DFT results

ErBi2O4I (space group P4/mmm) was studied in r²SCAN, where its low-frequency dielectric constant equals 24.
Al2 Ni1 O4 (space group Imma, orthorhombic) was studied in PBEsol+U, where its low-frequency dielectric constant equals 9. In experiments on Al2 Ni1 O4 (alloy, Fd-3m), the static permittivity is 8.04 (microwave measurement).
Within r²SCAN+rVV10 and HSE06, C18H16MnN5O4 (space group P-1) is found to have a low-frequency dielectric constant of 5.
Within GGA-PBEsol, TiO2(B) (space group C2/m) (+0.5% uniaxial strain along [001]) is found to have a low-frequency dielectric constant of 31. Measurements on unstrained TiO2 (phase not stated) find a static permittivity of 85 (at 10 GHz).
Within GGA-PBEsol, Ca1 Mo1 O8 Sr1 W1 (space group I-4, tetragonal) is found to have a low-frequency dielectric constant of 11.
Within r²SCAN+D3(BJ), As2 Mg1 Sn1 (space group Pna2_1, orthorhombic) (remark: doubtful) is found to have a low-frequency dielectric constant of 12.
Within r²SCAN and r²SCAN+rVV10, CdCN3H6I3 (space group Cc) is found to have a low-frequency dielectric constant of 6.
Within r²SCAN and r²SCAN+rVV10, Cd1 In4 P4 S1 (space group R3m, rhombohedral) is found to have a low-frequency dielectric constant of 12.